Task: give the experimental result for CsCl (β, rock-salt, Fm-3m, 8 atoms per cell, 773 K).
Answer: volume of the conventional unit cell 356.4 Å³, or 44.55 Å³ per atom

Q: What volume of the conventional unit cell has been measured for YbSbPd (Pnma, Z = 4, diffraction)?
A: 261.2 Å³, or 21.76 Å³ per atom.

Q: What volume of the conventional unit cell has been measured for Cs4B9S9 (P-1, Z = 2, diffraction)?
A: 1055 Å³, or 23.97 Å³ per atom.

Q: What volume of the conventional unit cell has been measured for CsCeP2S6 (P21/c, 40 atoms per cell, 298 K, diffraction)?
A: 1043 Å³, or 26.08 Å³ per atom.

Q: What volume of the conventional unit cell has been measured for ZrS2 (CdI2 type, P-3m1, Z = 1)?
A: 67.61 Å³, or 22.54 Å³ per atom.

Task: give the experimental result for C9H6Br3N (P-1, Z = 2, 120 K, diffraction).
Answer: volume of the conventional unit cell 497.2 Å³, or 13.09 Å³ per atom

Q: What volume of the conventional unit cell has been measured for CaCu3Ti4O12 (cubic perovskite-related, Im-3, Z = 2)?
A: 404.1 Å³, or 10.10 Å³ per atom.

Task: give the experimental result for Sb2S3 (Pnma, Z = 4, diffraction).
Answer: volume of the conventional unit cell 486 Å³, or 24.30 Å³ per atom

Task: give the experimental result for MnSnB2O6 (R-3, hexagonal axes, 30 atoms per cell, diffraction).
Answer: volume of the conventional unit cell 304.5 Å³, or 10.15 Å³ per atom

Q: What volume of the conventional unit cell has been measured for TmAgSn (P-62m, 9 atoms per cell, polycrystal, X-ray diffraction)?
A: 202.8 Å³, or 22.53 Å³ per atom.

Q: What volume of the conventional unit cell has been measured for Hf5AlSn2 (I4/mcm, 32 atoms per cell)?
A: 672.3 Å³, or 21.01 Å³ per atom.

Task: give the experimental result for ReH8I6N2 (P4/mnc, 34 atoms per cell, diffraction).
Answer: volume of the conventional unit cell 698 Å³, or 20.53 Å³ per atom

Task: give the experimental result for RhTe (NiAs type, P63/mmc, 4 atoms per cell, X-ray diffraction).
Answer: volume of the conventional unit cell 78.04 Å³, or 19.51 Å³ per atom

Task: give the experimental result for B (tetragonal, P42/nnm, 50 atoms per cell).
Answer: volume of the conventional unit cell 386.5 Å³, or 7.73 Å³ per atom

Task: give the experimental result for Sr6FeC2N7 (P21212, 32 atoms per cell, 295 K, diffraction).
Answer: volume of the conventional unit cell 564 Å³, or 17.62 Å³ per atom

Task: give the experimental result for SiO2 (β-cristobalite, Fd-3m, 24 atoms per cell, 1573 K).
Answer: volume of the conventional unit cell 365.1 Å³, or 15.21 Å³ per atom

Q: What volume of the conventional unit cell has been measured for BaSnO3 (cubic perovskite, Pm-3m, Z = 1)?
A: 69.53 Å³, or 13.91 Å³ per atom.

Task: give the experimental result for (NH4)2PdCl6 (K2PtCl6 type, Fm-3m, Z = 4).
Answer: volume of the conventional unit cell 947.6 Å³, or 13.94 Å³ per atom

Q: What volume of the conventional unit cell has been measured for BaF2 (Fm-3m, 12 atoms per cell, 298 K)?
A: 238.3 Å³, or 19.86 Å³ per atom.

Q: What volume of the conventional unit cell has been measured for TbCuSeO (P4/nmm, Z = 2)?
A: 133 Å³, or 16.62 Å³ per atom.

Q: What volume of the conventional unit cell has been measured for MgCa2Si2O7 (åkermanite, P-421m, 24 atoms per cell)?
A: 307.9 Å³, or 12.83 Å³ per atom.

Q: What volume of the conventional unit cell has been measured for EuAu5 (P6/mmm, 6 atoms per cell, diffraction)?
A: 123.2 Å³, or 20.53 Å³ per atom.

Task: give the experimental result for FeCuS2 (I-42d, Z = 4, polycrystal, powder X-ray diffraction).
Answer: volume of the conventional unit cell 291.8 Å³, or 18.24 Å³ per atom

Q: What volume of the conventional unit cell has been measured for Ta2Si (Al2Cu type, tetragonal, I4/mcm, Z = 4)?
A: 191 Å³, or 15.92 Å³ per atom.